Computed values

DFT (r2SCAN) gives Co₂NiSi₂ [P4/mbm, No. 127] an energy above hull (E_hull) of 108 meV/atom, a cohesive energy of the solid of 5.03 eV atom⁻¹, a density of states at the Fermi energy of 0.54 per eV per atom, a γ_band of 6.30 mJ/(mol K²) and a density ρ of 7.17 g/cc.

PBEsol+DMFT gives ZrTi5O3 [P31m] a Sommerfeld coefficient γ of 8.649 mJ/(mol K²).

PBEsol+DMFT gives 1T-NbSe₂ (uniaxial strain ε = +1.2% along [1-100]) a Sommerfeld coefficient γ of 4.959 mJ/(mol K²). In experiments on NbSe2 (P63/mmc), the Sommerfeld coefficient is 19.08 mJ/(mol K²) (from 0.6 to 10 K, by relaxation calorimetry, on a single crystal).

DFT (r2SCAN) predicts that MgPdPtAg [Pmmm] has an energy above hull (E_hull) of 42 meV/atom, a cohesive energy of the solid of 4.05 eV atom⁻¹, a density of states at the Fermi energy of 0.37 per eV per atom, a γ_band of 3.52 mJ/(mol K²), a density ρ of 11.42 g/cc and an energy of formation including the spin-orbit interaction of -0.443 eV atom⁻¹.

DFT (r2SCAN) predicts that Rh₃Sn₂Ge [Cmcm, No. 63] has an energy above hull (E_hull) of 16 meV/atom, a cohesive energy of the solid of 4.97 eV atom⁻¹, a density of states at the Fermi energy of 0.36 per eV per atom, a γ_band of 5.04 mJ/(mol K²), a density ρ of 9.67 g/cc and an energy of formation including the spin-orbit interaction of -0.510 eV atom⁻¹.

DFT (r2SCAN) predicts that C15 HfNi2 [Fd-3m] has a S_vib at 50 K of 13.8 J/(mol K), a S_vib at 100 K of 38.1 J/(mol K), a S_vib at 200 K of 78.0 J/(mol K), a S_vib at 298 K of 105.0 J/(mol K), a S_vib at 600 K of 155.7 J/(mol K) and a S_vib at 1000 K of 193.5 J/(mol K).

r²SCAN+rVV10 gives In₂GaF₅ [C2/c, No. 15] a C_V at 50 K of 61.6 J/(mol K), a C_V at 100 K of 108.8 J/(mol K), a C_V at 200 K of 156.8 J/(mol K), a C_V at 298 K of 176.0 J/(mol K), a C_V at 600 K of 192.8 J/(mol K) and a C_V at 1000 K of 196.8 J/(mol K).

DFT (r2SCAN) gives CsCr5S8 [C2/m] a C_V at 50 K of 53 J/(mol K), a C_V at 100 K of 154 J/(mol K), a C_V at 200 K of 270 J/(mol K), a C_V at 298 K of 309 J/(mol K), a C_V at 600 K of 339 J/(mol K) and a C_V at 1000 K of 346 J/(mol K).

DFT (r2SCAN) predicts that HfPdCuSi2 [I-4m2] has an energy above hull (E_hull) of 10 meV/atom, a cohesive energy of the solid of 5.34 eV atom⁻¹, a density of states at the Fermi energy of 0.26 per eV per atom, a γ_band of 3.05 mJ/(mol K²), a density ρ of 9.08 g/cc and an energy of formation including the spin-orbit interaction of -0.594 eV atom⁻¹.

DFT (r2SCAN) predicts that Ba₂Pd₆InSb [R-3m, No. 166] has an energy above hull (E_hull) of 80 meV/atom, a cohesive energy of the solid of 3.99 eV atom⁻¹, a density of states at the Fermi energy of 0.22 per eV per atom, a γ_band of 5.1 mJ/(mol K²), a density ρ of 7.73 g/cc and an energy of formation including the spin-orbit interaction of -0.620 eV atom⁻¹.

PBEsol+DMFT predicts that SrNiSiN [P4/nmm] (on the lattice of SrNiGeN) has a Sommerfeld coefficient γ of 3.548 mJ/(mol K²).

DFT (r2SCAN) predicts that Mg₂ZnAl₂ [C2/c, No. 15] has an energy above hull (E_hull) of 90 meV/atom, a cohesive energy of the solid of 2.39 eV atom⁻¹, a density of states at the Fermi energy of 0.31 per eV per atom, a γ_band of 3.60 mJ/(mol K²) and a density ρ of 2.89 g/cc.

DFT-PBEsol predicts that RhPtRuAl3 [P4mm] has a minimum optical phonon frequency ω_min at the Γ point (imaginary modes negative) of 93.14 cm⁻¹, an average linear thermal expansion coefficient at 300 K of 8.952 10⁻⁶/K, a basal-plane linear expansion coefficient α_⊥ at 300 K of 10.22 10⁻⁶/K, a linear thermal expansion coefficient parallel to the c axis at 300 K of 6.406 10⁻⁶/K, a mean Gruneisen parameter ⟨γ⟩ (300 K) of 2.067 and an isobaric heat capacity C_p at T = 300 K of 137.10 J/(mol K).

PBEsol+DMFT gives HfZr₂Pd [P4/mmm, No. 123] a Sommerfeld coefficient γ of 7.352 mJ/(mol K²).

DFT (r2SCAN) predicts that Ta6Co16Si7 [Fm-3m] has an energy above hull (E_hull) of 0.0 meV/atom, a cohesive energy of the solid of 5.86 eV atom⁻¹, a density of states at the Fermi energy of 0.70 per eV per atom, a γ_band of 47.8 mJ/(mol K²), a density ρ of 10.74 g/cc and an energy of formation including the spin-orbit interaction of -0.485 eV atom⁻¹.

DFT (r2SCAN) predicts that Mg2GaO2(BO3) [Pbam] has a S_vib at 50 K of 2.7 J/(mol K), a S_vib at 100 K of 17.1 J/(mol K), a S_vib at 200 K of 68.4 J/(mol K), a S_vib at 298 K of 119.7 J/(mol K), a S_vib at 600 K of 242.1 J/(mol K) and a S_vib at 1000 K of 347.4 J/(mol K).